First-principles data

We ran r²SCAN+rVV10 on CsNaHgSe in P4/nmm and found that its electric field gradient Vzz at Cs is 12.1 ×10²¹ V/m², its asymmetry parameter η of the Cs EFG tensor is 0.00, its size of the Cs NMR quadrupolar coupling CQ is 1.01 MHz, its highest-frequency Cs NQR line is 0.215 MHz, its electric field gradient Vzz at Na is 0.16 ×10²¹ V/m² and its asymmetry parameter η of the Na EFG tensor is 0.00.
We ran PET-OMAD-S (machine-learned potential) on KInS in Pnma and found that its Voigt–Reuss–Hill shear modulus is 13.81 GPa, its isotropic Young's modulus in the Voigt–Reuss–Hill (VRH) scheme is 35.89 GPa, its Poisson's ratio (Voigt–Reuss–Hill average) is 0.299, its polycrystalline P-wave velocity is 3.551 km s⁻¹, its speed of sound (shear waves, polycrystal) is 1.902 km s⁻¹ and its Debye temperature derived from elastic moduli is 210.9 K.
Measurements on Er2S3 (monoclinic, P21/m) find a band gap of 2.58 eV (single crystal). We ran HSE06 hybrid DFT on dierbium trisulfide (Er2S3) in P2_1/m (remark: 4f levels left out) and found that its calculated smallest valence-to-conduction band separation at the same k-point is 1.96 eV.
We ran r²SCAN + SOC on InGaAl2O6 in C2/c and found that its Eg (r2SCAN+SOC) is 2.49 eV.
We ran r²SCAN with HSE06 band edges on Ti5Si3 on top of Ge(100) and found that its barrier height ΦBn is 0.55 eV and its barrier height ΦBp is 0.10 eV.
When Sr4MnAs4 in P4_2/nmc is calculated with HSE06 hybrid DFT, the calculated energy gap for one spin direction is 2.07 eV.
We ran r2SCAN meta-GGA on Ga2AlSn in R-3m and found that its size of the Al NMR quadrupolar coupling CQ is 3.79 MHz, its highest-frequency Al NQR line is 1.14 MHz, its electric field gradient Vzz at Sn is -7.72 ×10²¹ V/m² and its asymmetry parameter η of the Sn EFG tensor is 0.00.
When PbPaF7 in P2_1/m is calculated with r2SCAN meta-GGA, the energy above the hull (EAH) is 0.0 meV atom⁻¹, the cohesive energy is 5.28 eV/atom, the mass density is 7.01 g cm⁻³ and the formation energy E_f calculated with spin–orbit coupling (SOC) is -3.540 eV/atom.
We ran HSE06 hybrid DFT on MgInVO4 in C2/m and found that its calculated band gap Eg is 2.99 eV.
We ran r2SCAN meta-GGA on RhPd4Al5 in P4/mmm and found that its optical absorption per unit volume of a small spherical particle in water between 400 and 700 nm is 32 μm²/μm³ and its optical absorption per unit volume of a small spherical particle in water between 700 and 1350 nm is 2.8 μm²/μm³.
When Sr2ZnSb2 in Cmc2_1 is calculated with r²SCAN+rVV10 and r²SCAN, the wavenumber ν̃ of the most intense IR line is 148 cm⁻¹, the intensity of the strongest infrared line is 312 km/mol, the total infrared intensity is 982 km/mol and the largest ωLO among the polar modes is 183 cm⁻¹.
When CdSiAs2 (I-42d) is measured, the band gap is 1.55 eV and the density is 5.12 g/cm³ (chalcopyrite, 298 K, X-ray). We ran HSEsol on chalcopyrite cadmium silicon diarsenide and found that its calculated smallest valence-to-conduction band separation at the same k-point is 1.54 eV, its calculated band gap including spin-orbit coupling is 1.49 eV, its mass density is 5.17 g cm⁻³ and its energy relative to competing phases is -54 meV atom⁻¹.
When SnPbSi6 in P-42m (fixed SnGeSi6 cell) is calculated with HSE06 hybrid DFT, the calculated band gap Eg is 0.20 eV.
We ran r2SCAN meta-GGA on Fe3Rh4Ge in P4/mmm and found that its shear elastic modulus is 87 GPa and its tensile modulus is 229 GPa.
When W3N5 in Cm is calculated with r2SCAN meta-GGA, the E_form is -0.42 eV/atom.
We ran r²SCAN+rVV10 on C12H8Cl2FeN4 in P2_1/c and found that its electron effective mass along [100] is 1.6 m0, its electron effective mass along b is 5.4 m0 and its effective mass of electrons along the ab-plane normal is 13 m0.
When Y4GePTe2 in P2/m is calculated with r²SCAN+rVV10, the width of the hyperbolic region is 0.09 eV and the ⟨ε2^inter⟩ (800–2500 nm) is 2.1.
Experimentally, ScNiSn (Pnma) has a volume of 18.03 Å³/atom (diffraction). We ran r2SCAN meta-GGA on ScNiSn in Pnma and found that its mean atomic volume is 18.0 Å³ per atom.
When Zr2NbSb in Ama2 is calculated with DFT-LDA, the electronic DOS in a window of about ±0.2 eV centered on the Fermi energy is 1.362 states/eV per atom.
We ran TM on a slab model of the (110) surface of HgSb2 (around 10 angstroms thick, outermost antimony swapped out for bismuth) and found that its electronic DOS in a window of about ±0.2 eV centered on the Fermi energy is 0.589 states/eV per atom.
When MnH2CPO6 in C2/m is calculated with HSE06 hybrid DFT, the largest absolute integrated magnetization in any Mn atomic sphere is 4.29 Bohr magnetons.
We ran HSE06 hybrid DFT on ScTiRe4 in F-43m (remark: doubtful: it includes the strain energy of another functional's geometry) and found that its E_form is -0.29 eV/atom.
When CsEuCr2O8 in P-3m1 is calculated with r²SCAN shifted to the HSE06 gap, the long-wavelength limit of the optical refractive index n∞ is 1.79, the high-frequency dielectric constant ε∞ is 3.21, the real refractive index (589 nm) is 1.84, the Δn(λ → ∞) is 0.009, the birefringence at 589 nm is 0.002 and the νd is 20.
When Ta4N3 in I4/mmm is calculated with DFT (PBEsol), the E_form is -1.12 eV/atom.
When Ti2Mn2Ir2GaGe in P-4m2 is calculated with r2SCAN meta-GGA, the electric field gradient Vzz at Mn is 2.70 ×10²¹ V/m², the asymmetry parameter η of the Mn EFG tensor is 0.31, the size of the Mn NMR quadrupolar coupling CQ is 21.5 MHz, the highest-frequency Mn NQR line is 6.33 MHz, the electric field gradient Vzz at Ga is 2.25 ×10²¹ V/m² and the asymmetry parameter η of the Ga EFG tensor is 0.00.
We ran r2SCAN meta-GGA on Ba4Cu2Si21 in Ama2 and found that its E_form is -0.24 eV/atom.
When InRuSbO6 in P4_2nm is calculated with r2SCAN meta-GGA, the energy above the hull (EAH) is 45 meV atom⁻¹, the cohesive energy is 4.64 eV/atom, the mass density is 6.84 g cm⁻³ and the formation energy E_f calculated with spin–orbit coupling (SOC) is -1.497 eV/atom.
When Pnma IrSi(011) on Ima2 Ca2Ga2O5(010) is calculated with r²SCAN+rVV10, the smallest cross-interface atomic separation is 1.67 Å and the interface dipole is 0.978 eV.
We ran r2SCAN meta-GGA on RbAg3S2 in C2/m and found that its electric field gradient Vzz at Rb is -2.29 ×10²¹ V/m², its asymmetry parameter η of the Rb EFG tensor is 0.50, its size of the Rb NMR quadrupolar coupling CQ is 7.39 MHz and its highest-frequency Rb NQR line is 3.85 MHz.
When InGa3AlSb5 in R3m is calculated with optB88-vdW (remark: doubtful: it includes the strain energy of another functional's geometry), the E_form is -0.14 eV/atom.
We ran r²SCAN + SOC on BaSrMgBi2 in Cmc2_1 (remark: The undoped crystal's own electrons and holes change the coefficient by 10 μV/K or more up to 10¹⁹ per cm³ at 600 K and up to 10¹⁹ at 900 K, and the second set's often at heavier doping and lower temperature too. Those values, of which some even have their sign reversed, hang on the gap, and on giving electrons and holes the same relaxation time. r2SCAN usually makes a gap too narrow. HSE06 gives these bands a gap of 0.32 eV) and found that its Seebeck coefficient Sa of the undoped material at 300 K is -346 μV K⁻¹, its Seebeck coefficient Sa of the undoped material at 600 K is -209 μV K⁻¹, its Seebeck coefficient Sa of the undoped material at 900 K is -163 μV K⁻¹, its thermopower S (undoped, b direction, 300 K) is 186 μV K⁻¹, its thermopower S (undoped, b direction, 600 K) is 104 μV K⁻¹ and its thermopower S (undoped, b direction, 900 K) is 93 μV K⁻¹.
We ran DFT-LDA on chalcopyrite CGSe in I-42d (under uniaxial strain of +1.6% in the [100] direction) and found that its energy relative to the unstrained structure is 0.975 meV atom⁻¹ and its tension-positive uniaxial stress is 0.940 GPa.